Calculated properties

crystal; symmetry; theory; volume [Å³/atom]; experiment
Na2Ti3O7; P21/m; HSE06 hybrid DFT; 12; volume = 12.16 Å³/atom (diffraction)
Sc4CoPd2Zn; R-3m; DFT (PBEsol); 17; -
C15 TiCo2; -; SG4; 12; volume = 12.55 Å³/atom (diffraction)
HfSnSe3; R-3; rev-vdW-DF2; 28; -
Y4GeS3; R-3m; r2SCAN meta-GGA; 22; -
Fe2Ni6Pt; C2/m; r2SCAN meta-GGA; 11; -
Ba2AlIn3O8; P3; PBEsol+D3(BJ); 18; -
La11Au4In9; Cmmm; r2SCAN meta-GGA; 29; -